DFT results

At the GW (G0W0 from r2SCAN) level, O11 Zr6 (Pmm2, orthorhombic) shows a calculated minimum vertical gap between the valence and conduction bands of 1.81 eV, a Z factor at the valence band edge of 0.75, a spectral weight of the quasiparticle peak at the CBM of 0.75, a calculated band gap with SOC of 1.35 eV and a calculated lowest direct energy gap with spin–orbit effects of 1.79 eV.
At the hybrid DFT (HSE06) level, Ag2 Ge1 K2 S4 (Fddd, orthorhombic) shows a calculated minimum vertical gap between the valence and conduction bands of 2.80 eV and a calculated band gap with SOC of 2.79 eV.
At the r2SCAN+U level, Bi1 Fe1 O5 V1 (P-1, triclinic) shows a calculated minimum vertical gap between the valence and conduction bands of 1.70 eV and a calculated band gap with SOC of 1.56 eV.
At the hybrid DFT (HSE06) level, Cl6 K1 Pd1 Sc1 (P312, trigonal) shows a calculated minimum vertical gap between the valence and conduction bands of 2.71 eV.
At the hybrid DFT (HSE06) level, C<sub>12</sub>H<sub>10</sub>CdN<sub>2</sub>O<sub>8</sub> (P2/c, monoclinic) shows a calculated minimum vertical gap between the valence and conduction bands of 3.53 eV and a calculated band gap with SOC of 3.53 eV.
According to r2SCAN0, B1 RbF has a calculated minimum vertical gap between the valence and conduction bands of 8.99 eV, a ρ<sub>calc</sub> of 3.93 g/cc and a ΔE vs. competing phases of -613 meV atom⁻¹. Experiment gives it a band gap of 10.3 eV and a density of 3.86 g/cm³ (halite type).
At the hybrid DFT (HSE06) level, F6 K1 Li1 Pd1 (P312, trigonal) shows a calculated minimum vertical gap between the valence and conduction bands of 4.66 eV and a calculated band gap with SOC of 4.56 eV.
According to hybrid DFT (HSE06), 27R-SiC (R3m) has a calculated minimum vertical gap between the valence and conduction bands of 4.20 eV and a calculated band gap with SOC of 2.91 eV. Experiment gives SiC (3C, F-43m) a smallest direct gap of 6.0 eV (298 K). Experiment gives SiC (4H, P63mc) a band gap of 3.2 eV (298 K).
According to r2SCAN+rVV10, Br6 Cs2 Cu1 La1 (P-3m1, trigonal) has a calculated minimum vertical gap between the valence and conduction bands of 2.64 eV.
At the hybrid DFT (HSE06) level, K5PdO2I (P4/mmm) shows a calculated minimum vertical gap between the valence and conduction bands of 1.71 eV, a calculated band gap with SOC of 1.55 eV and a calculated lowest direct energy gap with spin–orbit effects of 1.67 eV.
At the hybrid DFT (HSE06) level, clinobarylite (BaBe<sub>2</sub>Si<sub>2</sub>O<sub>7</sub>) shows a calculated minimum vertical gap between the valence and conduction bands of 8.09 eV.
At the hybrid DFT (HSE06) level, C<sub>4</sub>H<sub>7</sub>NO<sub>4</sub> (P2<sub>1</sub>, monoclinic) shows a calculated minimum vertical gap between the valence and conduction bands of 6.43 eV and a calculated band gap with SOC of 6.23 eV.
According to hybrid DFT (HSE06), Mg1 Ni2 O4 (Pmmn, orthorhombic) has a calculated minimum vertical gap between the valence and conduction bands of 1.50 eV.
According to r2SCAN+U, Rb2KMnF6 (I4/m) has a calculated minimum vertical gap between the valence and conduction bands of 1.87 eV.
According to r2SCAN+rVV10, C<sub>22</sub>H<sub>18</sub>Br<sub>2</sub>N<sub>2</sub>O<sub>8</sub> (C2/m, monoclinic) has a calculated minimum vertical gap between the valence and conduction bands of 2.55 eV.
At the hybrid DFT (HSE06) level, Cl2 N3 S2 V1 (P-1, triclinic) shows a calculated minimum vertical gap between the valence and conduction bands of 1.68 eV and a calculated band gap with SOC of 1.57 eV.